Simulation summary

[TPSS] anti-NiAs-type niobium nitride, -0.75% uniaxial strain along [1-100]: calculated band gap = 0.0 eV [experiment: unstrained NbN (Fm-3m): band gap = 0 eV (a metal, no gap)]
[DFT-HSE06] Nb3Fe8Cu [R3m, no. 160]: calculated band gap = 0.0 eV